Experiment gives unstrained W2B (I4/mcm) a volume of 12.26 Å³/atom (diffraction). PBEsol predicts that W2B (I4/mcm) (-1.5% uniaxial strain along [001]) has an atomic volume of 12.1 Å3/atom. PBEsol gives MgCd4Se2Te3 (R3m) an atomic volume of 31.6 Å3/atom. As measured, LiGaS2 (Pna21) has a volume of 19.90 Å³/atom (diffraction). r²SCAN predicts that lithium thiogallate (P3m1) has an atomic volume of 20.2 Å3/atom. r²SCAN gives Ca3Zn2In9 (Immm) an atomic volume of 24.9 Å3/atom. r²SCAN gives Ba2Sb2O7 (Imma) an atomic volume of 14.8 Å3/atom. r²SCAN gives Li5MgAl3TiF20 (Cmm2) an atomic volume of 10.0 Å3/atom. PBEsol gives LuSeF (P4/nmm) an atomic volume of 16.4 Å3/atom. r²SCAN gives Zr4Mo4Re3Ru (P3m1) an atomic volume of 17.7 Å3/atom. r²SCAN gives Li2RaMg(PO4)2 (P-3) an atomic volume of 12.1 Å3/atom. r²SCAN+rVV10 gives La3Te2S2 (C2/m) an atomic volume of 34.4 Å3/atom. In the lab, ScN (Fm-3m) shows a volume of 10.94 Å³/atom (diffraction). SOGGA predicts that rock-salt ScN (Fm-3m) has an atomic volume of 11.1 Å3/atom. r²SCAN gives Ta2Ga2C (P-3m1) an atomic volume of 14.8 Å3/atom.